DFT results

crystal, symmetry, system, method, result, expt.
Sr2CaTi3O9, P1, -, r²SCAN, mean Bader atomic volume of strontium 15.2 Å3; mean Bader atomic volume of calcium 11.8 Å3; mean Bader atomic volume of titanium 6.7 Å3; mean Bader atomic volume of oxygen 12.6 Å3, -
rhombohedral N4Sc5, R-3m, -, r²SCAN, product of resistivity and electron mean free path along the least favourable axis 87.8 ×10⁻¹⁶ Ω m², -
Cd0.75V0.25S, P63mc, random alloy, r2SCAN+rVV10, average Cd–S bond length 2.54 Å; average V–S bond length 2.40 Å, -
AlGdPd, -, "(10-10)-cut slab, approximately 12 Å thick", HSE, computed Eg 0.00 eV, -
Cd2Zn2SeTe3, Amm2, -, TASK, computed Eg 1.70 eV, -
orthorhombic Cu4F5O, Pmn2_1, -, r²SCAN, magnetic moment per atom 0.30 Bohr magnetons per atom, -
triclinic ordered Hf0.875Zr0.125O2, P1, -, r²SCAN, "max. thickness-shear k² 2.0 %; maximum effective transverse piezoelectric coefficient e31,f 1.48 C m⁻²; maximum energy harvesting figure of merit 10.7 GPa", -
rhombohedral AlO6ScZn3, R3m, -, r²SCAN, Zn 3d electron count per atom (filled states) 9.9; barycentre of the filled part of the Zn 3d band referenced to the valence band edge Ev -4.37 eV; Sc 3d electron count per atom (filled states) 1.2; barycentre of the filled part of the Sc 3d band referenced to the valence band edge Ev -3.07 eV; Al 3p electron count per atom (filled states) 0.7; barycentre of the filled part of the Al 3p band referenced to the valence band edge Ev -4.77 eV, -
tetragonal CrO6PdSb(100) slab, P4_2nm, -, r2SCAN+U, surface energy γ 1.41 J m-2, -
TaCrP4, Cm, -, r²SCAN, "unscreened plasma frequency 1.34 eV; vF,rms 2.09 ×10⁵ m/s; bulk resistivity × electron mean free path 62.6 ×10⁻¹⁶ Ω m²; ωp,min 1.22 eV; maximum plasma energy ħω_p 1.54 eV; resistivity–mean free path product along the best axis 51.0 ×10⁻¹⁶ Ω m²", -
rhombohedral Al4Co2NiPt, R-3m, -, r²SCAN, Js 0.28 T; DOS spin polarization at EF 45 %, -
monoclinic O2Si, C2, "biaxial ε∥ = -2.4%, (010) plane", HISS, mean atomic volume 14.9 Å³/atom, unstrained O2Si (P3221): volume 13.03 Å³/atom (diffraction)